Nb6C3N in R3 was studied in r²SCAN, where its field gradient Vzz (N) equals 0.20 ×10²¹ V/m², its field gradient's asymmetry (N) equals 0.00, its quadrupole coupling size (N) equals 0.100 MHz and its highest NQR line (N) equals 0.075 MHz.

Hf6N2O in P-31m was studied in r²SCAN, where its formation energy equals -1.52 eV per atom.

Cd2SnSe3S in Cm (+3.6% uniaxial strain along [001], other dimensions held) was studied in HSE06, where its calculated smallest direct gap equals 2.131 eV, its hole mass (harmonic mean over directions) equals 0.751 m_e, its energy relative to the unstrained cell equals 4.962 meV/atom and its uniaxial stress, positive in tension equals 1.734 GPa.

Ba2ZnSbN in P21/m (at 600 K) was studied in r²SCAN+rVV10, where its lattice thermal conductivity (a) equals 1.0 W/(m K), its lattice thermal conductivity (b) equals 1.5 W/(m K) and its lattice thermal conductivity (c) equals 0.83 W/(m K).

YAu8Ga2 in C2/m was studied in r²SCAN, where its field gradient Vzz (Y) equals -4.04 ×10²¹ V/m², its field gradient's asymmetry (Y) equals 0.65, its field gradient Vzz (Ga) equals -3.18 ×10²¹ V/m², its field gradient's asymmetry (Ga) equals 0.83, its quadrupole coupling size (Ga) equals 13.2 MHz and its highest NQR line (Ga) equals 7.30 MHz.

Within r²SCAN, NbRu3Ga2 in P4/mmm is found to have a permittivity at 633 nm (ε1) of 16 and a permittivity at 633 nm (ε2) of 25.

The (21-30) face of Sr4OCl6 in P6_3mc (terminated by Cl over Cl (out of SrOCl), Cl, a half layer of Sr, Sr, 2 Cl, a half layer of Sr, SrO (out of SrOCl) and Cl) was studied in r²SCAN+rVV10, where its outer atoms move out from slab middle (Cl) equals -0.03 Å.

Rb2CdPuS4 in P2/m was studied in r²SCAN+rVV10, where its sizes of spin moments (with spin-orbit coupling, Pu) equals 3.81 μB and its net spin moment (with spin-orbit coupling) equals 3.85 μB per formula unit.

Within PBEsol, the (100) surface of Y2Ag2Sn in P4/mbm (11.4 Å film) is found to have a work function of 3.29 eV.

Within PBEsol, KRbTiCl5 in Pmm2 (2 + 2 superlattice) is found to have a density of states within about 0.4 eV of the Fermi level of 0.354 states/eV per atom, a spin polarisation near the Fermi level of 92.82 % and a largest spin moment on one atom of 0.731 μB.

Cd5PbSSe5 in R3 was studied in PBEsol, where its lowest optical phonon at the zone centre (negative if imaginary) equals 24.55 cm⁻¹.

Within r²SCAN, Pd8Pt2Ge in C2/m is found to have a formation energy of -0.15 eV per atom.

Mg8Pd2Pt in Immm was studied in r²SCAN, where its bulk modulus equals 71 GPa.

Within HSE06, a platinum-on-lanthanum antisite (PtLa) in BaLa2PtO5 in P4/mbm is found to have a transition level above valence band (-2/-3) of 2.07 eV and a transition level below conduction band (-2/-3) of 1.60 eV.

Y2MgS3 in P-3m1 was studied in r²SCAN, where its shear modulus equals 48.1 GPa, its Young's modulus equals 122 GPa, its Poisson ratio equals 0.27, its density equals 4.10 g/cm³, its hydrostatic bulk modulus equals 87.9 GPa and its universal anisotropy index equals 0.53.

tetragonal InGaSb2(112) [zincblende (110)] on cubic HfO2(110) was studied in r²SCAN+rVV10, where its work of separation equals 0.92 J/m², its shortest distance across equals 1.84 Å and its interface dipole equals 1.71 eV.

KBa2P5 in Cmc2_1 was studied in r²SCAN+rVV10, where its electron density of states mass equals 1.2 m_e, its effective density of conduction states at 300 K equals 3.4e+19 per cm³, its distance to the next conduction band equals 0.22 eV, its hole mass equals 0.76 m_e, its hole density of states mass equals 1.1 m_e and its effective density of valence states at 300 K equals 3.1e+19 per cm³.

Within r²SCAN, bixbyite-type Pr2O3 (at 300 K) is found to have a cubic forces at classical thermal displacements percent of harmonic of 16, a four phonon percent of heat carrying phonons scattering of 3 and a tunnelling percent of conductivity of 8.

Within r²SCAN, Cu2MnGaSe4 in I-4 is found to have a states at the Fermi level of 0.38 per eV per atom.

Heusler Co2TiSn in Fm-3m was studied in PBEsol, where its volume equals 13.5 Å³ per atom. Experiment gives it a volume of 14.02 Å³/atom (diffraction).

LiCu3 in Pm-3m was studied in OFR2, where its density of states within about 0.2 eV of the Fermi level equals 0.319 states/eV per atom and its mean Fermi velocity equals 7.571 10⁵ m/s.

Within r²SCAN, CuNi2Si in P4/mmm is found to have a density of 8.076 g/cm³, a mean distance to the nearest neighbour of 2.456 Å, a lattice constant a of 3.567 Å, a lattice constant c of 3.378 Å and a mean distance from the Cu site to its 12 nearest neighbours of 2.478 Å.

Within r²SCAN, Sc2SeSF2 in P2_1/m (4 + 4 superlattice) is found to have an electron effective mass of 0.52 electron masses.

Rb3OsBr2F6 in P-3m1 was studied in r²SCAN, where its magnetic moment equals 0.00 μB per atom.